Crystal; Symmetry; System; lab value; Functional; Remark; Result
Ba2InO3F; P4/nmm; -; -; r²SCAN with HSE06 band edges; -; "p-type doping limit above the VBM 0.49 eV; EC − EF at the n-type dopability limit 1.20 eV"
orthorhombic SrYCuS₃ (strontium yttrium copper sulfide); Pnma; T = 300 K; -; DFT-r2SCAN; -; "force from third-order IFCs as % of that from second-order IFCs at classical thermal displacements 20; percentage contribution of four-phonon processes to the scattering of heat-carrying phonons 11; 100 × κC/(κP + κC) 8"
hexagonal NaSrAs (sodium strontium arsenide); P-62m; p-type carriers; -; r²SCAN + spin-orbit coupling; -; "maximum PF/τ at room temperature 5.6 ×10¹⁰ W/(m K² s); maximum PF/τ at 600 K 20 ×10¹⁰ W/(m K² s); maximum PF/τ at 900 K 34 ×10¹⁰ W/(m K² s)"
orthorhombic Mg₃In₃Sn₂ intermetallic; Pmmm; -; -; DFT-r2SCAN; -; "reflectance at 450 nm 82 %; reflectance at 550 nm 85 %; reflectance at 633 nm 84 %; reflectance at 650 nm 84 %"
monoclinic Na₂BeB₂O₅; C2/c; -; -; DFT-r2SCAN; -; specific heat at constant volume at 298 K 0.970 J/g·K
tetragonal RuO₂F₂; P4₁2₁2; -; -; DFT-r2SCAN; -; "abs. cross section per particle volume (small sphere in water, 400–700 nm) 27 μm²/μm³; abs. cross section per particle volume (small sphere in water, 700–1350 nm) 13 μm²/μm³"
monoclinic Na₃Ac₂NpTe₆ (sodium actinium neptunium telluride); C2/m; -; -; r²SCAN+rVV10; -; "energy above the convex hull 5 meV/atom; cohesive energy 4.13 eV atom⁻¹; ρ_calc 6.01 g/cc; spin-orbit-corrected formation energy per atom -1.518 eV atom⁻¹"
alpha-ferrous sulphate; -; -; -; r²SCAN+U; -; "electric field gradient Vzz at Fe 16.9 ×10²¹ V/m²; Fe-site field-gradient asymmetry parameter 0.38; electric field gradient Vzz at S 0.42 ×10²¹ V/m²; S-site field-gradient asymmetry parameter 0.60; absolute value of the nuclear quadrupole coupling constant of sulfur 0.705 MHz; maximum sulfur nuclear quadrupole resonance (NQR) frequency 0.373 MHz"
tetragonal Ti₄MnBi₂ intermetallic; I4/mcm; -; -; DFT-r2SCAN; -; DOS at EF 0.38 per eV per atom
monoclinic Co(O₂)F₂; P2/c; -; -; r²SCAN+U+rVV10; -; mean atomic volume 13.6 Å³ per atom
orthorhombic Cu₂IrAg intermetallic; Pmmm; with the lattice vectors of Ru₂IrAg; -; vdW-DF3-opt2; -; computed electronic band gap 0.00 eV
L12 TiPt3; Pm-3m; at 12 GPa; -; DFT-HSE06; -; computed electronic band gap 0.00 eV
Nb2Pt; I4/mcm; -1.6% biaxial strain in the (001) plane; -; r²SCAN+SOC; -; "DOS near EF (about ±0.2 eV) 0.855 states/eV per atom; strain energy 12.98 meV/atom; mean in-plane stress σ∥ (positive = tensile) -7.431 GPa"
Nb3Si2; P4/mbm; -1% biaxial strain in the (110) plane; -; PET-OMat-S (machine-learned potential); -; mean atomic volume 15.9 Å³ per atom
orthorhombic Pb₃CdSeTe₃; Amm2; -; -; DFT-PBEsol; -; computed electronic band gap 0.34 eV
cubic Sc₄Ir₇P₆ (scandium iridium phosphide); Im-3m; -; -; DFT-r2SCAN; -; ΔHf -1.05 eV atom⁻¹
alpha-Al2O3; R-3c; Ga on Al's site next to Zn on Al's site; -; PBE0; some electrons of Ga_Al–Zn_Al(-3) may be the host's own; charge-state transition level (-/3-) referenced to the VBM 8.24 eV
orthorhombic ordered Ga₀.₂₅Al₀.₇₅Sb; Amm2; -; -; DFT-HSE06; -; "computed largest eigenvalue gap in the neighborhood of the Fermi level 1.150 eV; computed highest occupied to lowest unoccupied eigenvalue gap 1.150 eV"
orthorhombic CoB (cobalt monoboride); Pnma; -; volume 7.86 Å³/atom (diffraction); optB88-vdW; -; mean atomic volume 7.8 Å³ per atom
cubic HfMoZn₄ intermetallic; F-43m; (1 0 0) surface plane; -; DFT-r2SCAN; -; γ_surf 2.02 J/m^2
hexagonal BaAg₂Al₃ intermetallic; P6/mmm; -; -; DFT (LDA); -; DOS near EF (about ±0.2 eV) 0.356 states/eV per atom
V3S5; P1; -; -; r²SCAN+U and PBEsol+U; signs depend on the cell's orientation; "e11 0.93 C/m2; e12 0.48 C/m2; e13 -1.02 C/m2; e14 0.03 C/m2; e15 -0.35 C/m2; e16 -0.20 C/m2"
Fr3HI2; P-3m1; -; -; r²SCAN+rVV10; -; "hydrogen 1s occupation number per atom 1.6; occupied H 1s band centre relative to the VBM -0.09 eV; iodine 5p occupation number per atom 5.7; occupied I 5p band centre relative to the VBM -1.59 eV"
(SnO₂)₀.₇₃₄(In₂O₃)₀.₁₅₂(Ga₂O₃)₀.₁₁₄ glass; -; -; -; r²SCAN+rVV10; a learned potential made the glass; "harmonic phonon specific heat at 100 K 0.163 J/g·K; harmonic phonon specific heat at 150 K 0.242 J/g·K; harmonic phonon specific heat at 200 K 0.304 J/g·K; harmonic phonon specific heat at 250 K 0.350 J/g·K; harmonic phonon specific heat at room temperature 0.384 J/g·K; harmonic phonon specific heat at 400 K 0.428 J/g·K"
tetragonal KLaTe₄ (potassium lanthanum telluride); P4/nbm; -; -; MGGAC; -; hole effective mass mh* harmonically averaged over directions 0.474 mₑ
monoclinic Li₃Zn₂SbO₆; C2/m; N_O, 8j, frac. coords. 0.23 0.34 0.74; -; r²SCAN with HSE06 band edges; -; zero-phonon line (ZPL) for electron capture at q = 0 2.57 eV
tetragonal InHfRuO₆ (indium hafnium ruthenium oxide); P4₂nm; -; -; DFT-r2SCAN; -; "nearest-neighbour bond length d(Ru–O) 1.95 Å; nearest-neighbour bond length d(Hf–O) 2.08 Å; nearest-neighbour bond length d(In–O) 2.13 Å"
tetragonal Th₃Si₂ (thorium silicide); P4/mbm; -; -; DFT-r2SCAN; -; N(EF) with SOC 0.77 per eV per atom
orthorhombic CaMg₁₄NiO₁₆ (calcium magnesium nickel oxide); Pmmm; -; -; r²SCAN+U; -; "ratio of bulk to shear moduli (K/G) 1.30; speed of longitudinal sound waves 9.38 km s⁻¹; transverse acoustic velocity 5.78 km s⁻¹; Debye velocity 6.38 km s⁻¹; Debye temp. 893 K; lower limit of lattice thermal conductivity 2.6 W/(m K)"
orthorhombic Ag₂GeO₃ (silver metagermanate); P2₁2₁2₁; (0 1 0) surface plane, Ag-terminated, with O and AgGe beneath, from the bulk band edges; -; DFT-HSE06; -; E_vac − E_CBM 5.49 eV
trigonal Mg₂CdO₃ (magnesium cadmium oxide); P-3m1; -; -; DFT-HSE06; -; computed electronic band gap 3.68 eV
tetragonal HfMnPt₂ intermetallic; P4/mmm; -; -; DFT-r2SCAN; -; net magnetization 1.05 Bohr magnetons per atom